Computed values

Within PBEsol, SrZrTeO6 in P312 is found to have a cell volume per atom of 15 Å^3/atom.
MgCd$_2$Zn$_4$Te$_7$ in R3m (at 4 gigapascals) was studied in PET-OMat-S+D3(BJ) (machine-learned potential), where its cell volume per atom equals 28 Å^3/atom.
Within PBEsol, 211 MAX phase Hf$_2$AlC is found to have a cell volume per atom of 16 Å^3/atom.
Within r2SCAN, NbAlB$_4$ in P6/mmm is found to have a cell volume per atom of 9 Å^3/atom.
Within r2SCAN+rVV10, FrKSe5 in Cm is found to have a cell volume per atom of 32 Å^3/atom.
Within SevenNet-l3i5 (machine-learned potential), Ta$_3$Nb$_2$Ag in P4/mmm (remark: doubtful: it relaxed to a cell whose proportions differ from the given one's by over 8%) is found to have a cell volume per atom of 18 Å^3/atom.
Hf$_2$Zr$_2$C$_3$O in R$\bar{3}$m (at 5 gigapascals) was studied in HSE06, where its cell volume per atom equals 12 Å^3/atom.
Within PET-OMat-S (machine-learned potential), In3Al2GaN5As in Cm is found to have a cell volume per atom of 15 Å^3/atom.
Within r2SCAN, Mg$_3$MoN$_4$ in Pmn2$_1$ is found to have a cell volume per atom of 13 Å^3/atom.
CoReN2 in P-6m2 was studied in r2SCAN, where its cell volume per atom equals 11 Å^3/atom.
Mg2VO3 in Immm was studied in PET-OMat-S (machine-learned potential), where its cell volume per atom equals 10 Å^3/atom.
Sc(TeO$_3$)F in Pnna was studied in r2SCAN, where its cell volume per atom equals 15 Å^3/atom. Measurements on it find a volume of 14.60 Å³/atom (293 K, diffraction).
Within r2SCAN, LiSrGaP2 in C2/m is found to have a cell volume per atom of 21 Å^3/atom.
SrLa$_2$Sc$_2$O$_7$ in I4/mmm was studied in r2SCAN, where its cell volume per atom equals 14 Å^3/atom.
Within r2SCAN+rVV10, GdScH2Cl4 in P-6m2 is found to have a cell volume per atom of 18 Å^3/atom.
Ni$_2$N$_3$O$_3$F$_7$ in P1 was studied in r2SCAN+rVV10, where its cell volume per atom equals 11 Å^3/atom.
Within LDA, Ga$_2$SSe$_2$ in I4$_1$md is found to have a cell volume per atom of 26 Å^3/atom.
Within r2SCAN+rVV10, AgBiRuO4 in Pnma is found to have a cell volume per atom of 13 Å^3/atom.
Within r2SCAN, MgZn$_2$HgSe$_4$ in Ama2 is found to have a cell volume per atom of 25 Å^3/atom.
Within r2SCAN, Hf$_2$ReRh in Fm$\bar{3}$m is found to have a cell volume per atom of 17 Å^3/atom.
Within r2SCAN, Fr$_2$PdF$_4$ in P4/mmm is found to have a cell volume per atom of 26 Å^3/atom.
Ba$_5$Sc$_6$O$_{14}$ in Cmc2$_1$ was studied in r2SCAN, where its cell volume per atom equals 18 Å^3/atom.
NiAgPd$_3$Al in P$\bar{6}$m2 was studied in PBEsol, where its cell volume per atom equals 14 Å^3/atom.
Within r2SCAN, Rb$_2$CdZn$_2$GeTe$_6$ in C2/c is found to have a cell volume per atom of 36 Å^3/atom.